DFT results

1. InBN₂ (No. 115): PET-OMAD-S (machine-learned potential) average volume per atom 10 A^3/atom
2. BSeBr (No. 62): r²SCAN+rVV10 average volume per atom 26 A^3/atom
3. In2AlN3 (P-3m1): DFT-PBE average volume per atom 11 A^3/atom
4. Pb₂FeReO₆ (No. 74): r²SCAN+U average volume per atom 14 A^3/atom
5. zinc blende BN, pressurized to 6 GPa: DFT (r2SCAN) average volume per atom 6 A^3/atom [lab value: BN (F-43m) at ambient pressure: volume = 5.91 Å³/atom (diffraction)]
6. VSi (No. 62), NM calculation: DFT (r2SCAN) average volume per atom 14 A^3/atom
7. InGaN₂ (No. 166), [0001] axis strained uniaxially by +3%: GFN1-xTB (tight binding) average volume per atom 13 A^3/atom
8. Ag₅PSe₄Cl₂ (No. 38): r²SCAN+rVV10 average volume per atom 23 A^3/atom